DFT results

| Crystal | Symmetry | Functional | Result | observed |
|---|---|---|---|---|
| Y2O4 | C2/m, #12 | HSE06 | calculated least direct gap 5.87 eV; density 5.22 g/cm³ | - |
| NaBeP | F-43m | LAK | calculated least direct gap 3.57 eV | - |
| AlTlSe2 | I4/mcm, #140 | HSE06 | calculated least direct gap 1.11 eV | - |
| Pt3Rb2Se4 | Fmmm, #69 | HSE06 | calculated least direct gap 2.13 eV | - |
| ordered Sr0.75Ca0.25Br2 | Pm-3m, #221 | HSE06 | calculated least direct gap 5.11 eV | - |
| wurtzite MgS | - | HSE06 | calculated least direct gap 4.54 eV | - |
| CdF2 | P63/mmc | HSE06 | calculated least direct gap 4.51 eV; density 6.72 g/cm³; energy above competing phases 206 meV/atom | CdF2 (Fm-3m): smallest direct gap = 8.4 eV, density = 6.33 g/cm³ (298 K) |
| β-Cu2BaS2 | - | HSE06 | calculated least direct gap 1.45 eV | Cu2BaS2 (α, Pnma): band gap = 2.3 eV |
| Cs7Co5I21 | F-43m | r²SCAN+rVV10 | calculated least direct gap 0.77 eV | - |
| Ba3ReN4F | I4/mcm | HSE06 | calculated least direct gap 2.95 eV | - |
| Föppl-structure Li2O2 | - | HSE06 | calculated least direct gap 4.28 eV | optical gap = 3.0 eV (powder, 295 K, UV/Vis diffuse reflectance) |
| CsLuOF2 | P4/mmm | HSE06 | calculated least direct gap 5.25 eV | - |
| Hg6(PF6)Te4F3 | P1 | HSE06 | calculated least direct gap 3.41 eV | - |
| HgAl2Te4 | I-4 | HSE06 | calculated least direct gap 1.93 eV; density 5.52 g/cm³; energy above competing phases -33 meV/atom | density = 5.81 g/cm³ (defect chalcopyrite, structure assignment marked uncertain) |
| Al2MgSe4 | R-3m, #166 | HSE06 | calculated least direct gap 2.05 eV | - |
| IrNaS2 | P63/mmc, #194 | HSE06 | calculated least direct gap 2.12 eV | - |
| LiBaTeF | P4/nmm | r²SCANh | calculated least direct gap 3.58 eV; density 4.89 g/cm³; energy above competing phases 59 meV/atom | - |
| Th3N4 | R-3m, #166 | HSE06 | calculated least direct gap 2.86 eV; calculated band gap with spin-orbit coupling 2.25 eV | band gap = 1.7 eV |
| KNbN2 | Pna21 | HSE06 | calculated least direct gap 3.04 eV; density 3.59 g/cm³; energy above competing phases -183 meV/atom | - |
| CaCuAs | P63/mmc | HSE06 | calculated least direct gap 1.21 eV | - |
| ThRb2F6 | P-62m, #189 | r²SCAN+rVV10 | calculated least direct gap 7.21 eV | - |
| Cd2P2Se6 | R-3, #148 | HSE06 | calculated least direct gap 2.43 eV | - |
| NaCaTaS4 | Pnma | HSE06 | calculated least direct gap 3.49 eV | - |
| Bi2LaTe2I5 | P21/m, #11 | HSE06+D3 | calculated least direct gap 1.26 eV; density 6.37 g/cm³; energy above competing phases 36 meV/atom | - |
| BeSiB2O6 | P1 | HSE06 | calculated least direct gap 8.12 eV; density 2.78 g/cm³ | - |
| Cr5Cs6S8 | Cm, #8 | r2SCAN | calculated least direct gap 1.48 eV | - |
| AlSb3O3F6 | R-3, #148 | r2SCAN | calculated least direct gap 3.82 eV | - |
| LiNH3Cl | Cmc21, #36 | HSE06 | calculated least direct gap 6.44 eV | - |
| LiBi2SbO6 | C2/c | HSE06 | calculated least direct gap 4.43 eV; density 8.07 g/cm³; energy above competing phases 30 meV/atom | - |
| FeRb2Cl4 | I4/mmm, #139 | r²SCAN+U+rVV10 | calculated least direct gap 3.40 eV | - |
| CuLaBaTeSe2 | Cmcm, #63 | HSE06 | calculated least direct gap 1.85 eV; density 5.55 g/cm³ | - |
| TlCsSe2 | I4/mcm, #140 | HSE06 | calculated least direct gap 1.98 eV | - |